Calculated properties

At the PBEsol+DMFT at 600 K with a fixed double counting level, CoCrSmSi2 [P4/nmm] (double counting: fixed, bands: pbesol, kelvin: 600) (remark: 4f levels left out) shows a smaller of the magnetic-ion shares of the valence and conduction band edge states in DMFT, taken as 0 when no gap exists or a wide band sets it of 0.00 %.

At the r2SCAN+U+rVV10 shifted to the HSE06 gap level, MnSn2B2O6 [C2/m] shows a computed absorption onset energy minus bandgap of 0.08 eV, a photon energy hν at the 10 per micron onset of direct absorption of 3.30 eV, an absorption coefficient at 589 nm from direct transitions of 0.00 per μm and an ideal solar cell efficiency η (thickness L = 0.5 μm, direct absorption) of 8.2 %.

According to r2SCAN meta-GGA, YMoSn [P4/nmm] has an E_form of -0.29 eV/atom.

At the r2SCAN meta-GGA level, Li3Ni7 [C2/m] shows a magnetic moment of 0.38 μB/atom.

At the r2SCAN meta-GGA level, GaCu2Ca2 [Immm] shows a one-dimensional r.m.s. amplitude of vibration of calcium atoms at 0 K of 0.054 angstrom, a one-dimensional r.m.s. amplitude of vibration of copper atoms at 0 K of 0.050 angstrom and a one-dimensional r.m.s. amplitude of vibration of gallium atoms at 0 K of 0.047 angstrom.

According to OFR2, FeSbSe [P21/c] ((001) plane strained biaxially by +2.4%, remaining dimensions unchanged) has a computed band gap of 0.61 eV.

At the r2SCAN meta-GGA level, Ca6MgIn [I4/mmm] shows a ħω_p of 3.61 eV, an rms band velocity at the Fermi level of 4.77 ×10⁵ m/s, a ρ_0 × λ of 19.3 ×10⁻¹⁶ Ω m², a smallest intraband plasma frequency of 3.27 eV, a max. plasma freq. of 4.21 eV and a ρλ along the most favorable axis of 15.3 ×10⁻¹⁶ Ω m².

At the r2SCAN meta-GGA level, Ir4TiY2P3 [P-4m2] shows a 400–700 nm absorption cross section per volume of a sphere in water in the small-particle limit of 8.3 μm²/μm³ and a 700–1350 nm absorption cross section per volume of a sphere in water in the small-particle limit of 5.2 μm²/μm³.

According to DFT (PBEsol), Al4Mn4Si3Ge [I4mm] has an E_form of -0.32 eV/atom.

At the DFT (PBEsol) level, InCa2 [Cmcm] shows an E_form of -0.31 eV/atom.

According to r2SCAN meta-GGA, Fe4MoTi5 [P4/mmm] has a single-crystal elastic constant C11 of 349 GPa, a single-crystal elastic constant C12 of 136 GPa, a single-crystal elastic constant C13 of 117 GPa, a single-crystal elastic constant C33 of 351 GPa, a single-crystal elastic constant C44 of 75.0 GPa and a single-crystal elastic constant C66 of 72.7 GPa.

Measurements on RuSr2O4 (I4/mmm) find a = 3.864, c = 12.716 Å (diffraction). At the vdW-DF3-opt2 level, layered perovskite RuSr2O4 shows a cell parameter a of 3.853 angstrom and a length of lattice vector c of 12.777 angstrom.